Computed values

With GGA-PBE, we obtain for Ni3C (R-3c) an E_form of 0.06 eV/atom. In experiments on Ni3C (hexagonal, R-3c), the formation enthalpy is 36 kJ/mol (298 K).

Calculations on dolomite-type BaSn(BO3)2 with r²SCAN+rVV10 yield a frequency of the lowest Γ-point optical mode of 94 cm⁻¹ and a highest Γ-point phonon frequency including LO–TO splitting of 1388 cm⁻¹.

Calculations on AlB2N2P (#119) with GGA-PBEsol yield a lowest optical phonon frequency at Γ (imaginary shown as negative) of 277.8 cm⁻¹.

Calculations on LiCaSb (F-43m) with r²SCAN+rVV10 yield a volume per atom of 29.5 A^3/atom.

Calculations on In4N2PSb (#1) with GGA-PBE yield a DOS within ~0.4 eV of EF of 0.201 states/eV per atom.

With r²SCAN+U, we obtain for NiFeOF3 (#38) a calculated density of 4.66 g cm⁻³.

Calculations on LuOCl (Pmmn) with r²SCAN yield a calculated density of 5.85 g cm⁻³, a ΔE vs. competing phases of 54 meV atom⁻¹ and an atomisation energy per atom of 6.16 eV/atom.

With GGA-PBEsol, we obtain for Heusler NbNi2Al an E_form of -0.46 eV/atom.

With HSE06@PBE, we obtain for wurtzite aluminum nitride (#186) (-2% biaxial strain in the (0001) plane) a theoretical smallest valence-to-conduction band gap at the same k-point of 5.938 eV. In the lab, unstrained AlN (2H, P63mc) shows a band gap of 6.2 eV (direct).

With GGA-PBEsol, we obtain for sodium iodide (#225) a volume per atom of 32.9 A^3/atom. As measured, it has a volume of 33.90 Å³/atom (diffraction).

With PBE+D3(BJ), we obtain for ordered Ga0.25Al0.75N (#115) (+3% uniaxial strain along [001]) a volume per atom of 10.8 A^3/atom.

With r²SCAN+rVV10, we obtain for Li4ScMgBi3 (C2221) a calculated density of 5.24 g cm⁻³, a ΔE vs. competing phases of 36 meV atom⁻¹ and an atomisation energy per atom of 2.85 eV/atom.

With SevenNet-l3i5+D3(BJ) (machine-learned potential), we obtain for a sheet of Ga6TeSe5 (Cm) (2 layers) a cleavage energy of 0.30 J m-2.

With PBE+D3(BJ), we obtain for a 2D sheet of niobium tungsten sulfide NbWS4 (#8) (1 layer) a cleavage energy of 0.59 J m-2.

Calculations on ordered Sc0.5In0.5N (#115) with PET-MAD-S 1.6 (machine-learned potential) yield a bulk modulus B of 135 GPa.

Calculations on K2PdC2 (P-3m1) with r²SCAN yield a r2SCAN-calculated ε_inf of 4.94.

With r²SCAN+rVV10, we obtain for Be4O(SO4)3 (#219) an εs of 3.3.

With r²SCAN+U, we obtain for Cs3NiO2(O2)2 (#15) a volume per atom of 23.0 A^3/atom.

Calculations on AuCd-type MoPt with MACE-MPA-0 (machine-learned potential) yield an E_form of -0.33 eV/atom.

Calculations on KNbOCl4 (#5) with r²SCAN+rVV10 yield a theoretical difference between the minimum direct gap and the fundamental band gap of the freestanding monolayer of 0.10 eV, a single-layer E_vac − E_VBM (E_vac − EF for a metal) of 8.20 eV, a vacuum potential step across an isolated monolayer of 0.00 eV, a theoretical bulk-to-monolayer band-gap widening of 0.02 eV and a total magnetic moment per area of an isolated single layer of 0 μB per nm².

With AM05, we obtain for Nb2C (P-3m1) a theoretical bandgap of 0.00 eV. Experimentally, NbC0.5 (alloy, orthorhombic) has a band gap of 0 eV (a metal, no gap).

With GGA-PBE, we obtain for LaMgPb intermetallic (#189) a calculated density of 6.87 g cm⁻³, a ΔE vs. competing phases of 0 meV atom⁻¹, an atomisation energy per atom of 3.33 eV/atom and a DOS at EF of 1.05 per eV per atom.

Calculations on CaCdSi2O6 (#15) with DD-r²SCANH with spin-orbit coupling yield a theoretical bandgap of 7.25 eV.

With PET-OMAD-S+D3(BJ) (machine-learned potential), we obtain for a 2D sheet of BiSbS3 (#12) (1 layer) a cleavage energy of 0.55 J m-2.